At the HSE level, A15 RhCr3 shows a density of states within about 0.2 eV of the Fermi level of 0.794 states/eV per atom. At the r²SCAN level, Mo3Nb (space group P4/mmm, #123) shows a states at the Fermi level of 0.45 per eV per atom. At the r²SCAN with HSE06 band edges level, Hf on Si's site in Si2ON2 (space group Cmc21) shows a zero phonon line (hole capture at charge -2) of 5.14 eV, a relaxation energy (hole capture at charge -2) of 2.85 eV, an emission peak if radiative (hole capture at charge -2) of 2.30 eV and an emission width at 300 K (hole capture at charge -2) of 0.99 eV. At the TM level, ZnAgTi4 (space group P4/mmm, #123) shows a density of states within about 0.4 eV of the Fermi level of 0.769 states/eV per atom. At the r²SCAN level, a Pd atom occupying an Ir lattice site (Pd_Ir) in IrLa2Ge3 (space group P6/mmm, #191) (1/4 substitution) shows a lattice constant a of 8.560 Å, a lattice constant c of 4.353 Å, a mean distance from the doped site to its 3 nearest neighbours of 2.468 Å and a change in volume per atom of 0.244 %. According to r²SCAN with HSE06 band edges, Al vacancy in AlN (space group P42/mnm) has a transition level above valence band (-2/-3) of 3.48 eV and a transition level below conduction band (-2/-3) of 1.72 eV. At the r²SCAN level, Pb2Mg4Cs (space group R-3m, #166) shows a resistivity times mean free path along worst axis of 360 ×10⁻¹⁶ Ω m². Measurements on Ni3Ti (P63/mmc) find a volume of 11.67 Å³/atom (diffraction). At the r²SCAN+rVV10 level, Ni3Ti (space group Fmmm, #69) shows a volume of 11.3 Å³/atom. At the r²SCAN+rVV10 level, Ba4GaBi4 (space group P42/nmc) shows a nearest neighbours (Ga–Bi) of 2.80 Å and a nearest neighbours (Ba–Ga) of 3.41 Å. According to SCAN0, MgP4 (space group P21/c, #14) has a computed band gap of 2.04 eV. According to r²SCAN+D4, Sb3AsTe6 (space group P21/m) has an exfoliation energy of 26.8 meV/Å², a depth of a free layer's highest filled level below the vacuum's of 4.574 eV, a net moment of a free layer of 0 μB per nm², a computed excess of a free layer's least direct gap over its band gap of 0.19 eV and a computed excess of a free layer's band gap over the crystal's of 0.20 eV. According to r²SCAN, Zr3RhGa5 (space group P-62m) has an absorption of a small sphere in water (400 to 700 nm) of 9.9 μm²/μm³ and an absorption of a small sphere in water (700 to 1350 nm) of 3.9 μm²/μm³. According to r²SCAN+rVV10, Mg4CsSbAs2 (space group P4/mmm, #123) has a field gradient Vzz (Cs) of 0.12 ×10²¹ V/m², a field gradient's asymmetry (Cs) of 0.00, a quadrupole coupling size (Cs) of 0.0099 MHz, a highest NQR line (Cs) of 0.0021 MHz, a field gradient Vzz (Mg) of -2.01 ×10²¹ V/m² and a field gradient's asymmetry (Mg) of 0.25. According to r²SCAN, Bi2Ag4O5 (space group Pnna, #52) has an energy above hull of 6 meV/atom, a cohesive energy of 3.42 eV/atom, a density of 8.48 g/cm³ and a formation energy with spin-orbit coupling of -0.598 eV/atom. According to r²SCAN+U+rVV10, CrNaCs2Cl6 (space group Fm-3m, #225) has a net magnetic moment of 0.00 μB/atom. According to r²SCAN, Ag5Ba6Ge (space group Immm, #71) has a unscreened plasma energy of free electrons of 2.66 eV, a least unscreened plasma energy over polarisations of 2.35 eV, a lowest plasmon of 8.65 eV, a sunlight absorbed by an opaque piece of 49 %, a daylight through a 10 nm film of 43 % and a width of hyperbolic range of 0.00 eV. At the r²SCAN level, LaScB2O6 (space group R-3, #148) shows a hole Frohlich coupling of 5.76 and a mean longitudinal polar phonon of 57 meV. At the DFT-LDA level, a Cu atom occupying a Mn lattice site (Cu_Mn) in Cu2Sb-type AlMnGe (1/8 substitution) (remark: doubtful: it includes the strain energy of another functional's geometry) shows a substitution energy of 0.75 eV. At the r²SCAN level, Ga4Mn2Hf3 (space group C2/m, #12) shows a field gradient Vzz (Mn) of 5.48 ×10²¹ V/m², a field gradient's asymmetry (Mn) of 0.09, a quadrupole coupling size (Mn) of 43.7 MHz and a highest NQR line (Mn) of 13.1 MHz. According to r²SCAN + SOC, holes in Nb(S2)(P2S6) (space group Cmce) (remark: The undoped crystal's own electrons and holes change the coefficient by 10 μV/K or more up to 10¹⁸ per cm³ at 900 K, and the second set's often at heavier doping and lower temperature too. Those values hang on the gap, and on giving electrons and holes the same relaxation time. r2SCAN usually makes a gap too narrow. HSE06 gives these bands a gap of 2.25 eV; The holes are so heavy that they may hop rather than move in bands, which the calculation assumes) has a Seebeck coefficient at 900 K (doping 1e+18 per cm³) of 660 μV/K, a Seebeck coefficient at 900 K (doping 1e+19 per cm³) of 511 μV/K, a Seebeck coefficient at 900 K (doping 1e+20 per cm³) of 311 μV/K and a Seebeck coefficient at 900 K (doping 1e+21 per cm³) of 87 μV/K. At the r²SCAN level, BiPd15Y4 (space group P4/mmm, #123) shows a states at the Fermi level of 0.24 per eV per atom. According to r²SCAN+U, CoZnGe2O6 (space group P21/c, #14) has a net magnetic moment of 0.00 μB/atom. At the r²SCAN level, La3Ag2Au (space group Cmmm) shows a resistivity times mean free path along worst axis of 15.3 ×10⁻¹⁶ Ω m². At the HSE06 + SOC level, holes in Ba2InTaO6 (space group Fm-3m) shows a highest power factor over relaxation time (300 K) of 40 ×10¹⁰ W/(m K² s), a highest power factor over relaxation time (600 K) of 74 ×10¹⁰ W/(m K² s) and a highest power factor over relaxation time (900 K) of 88 ×10¹⁰ W/(m K² s).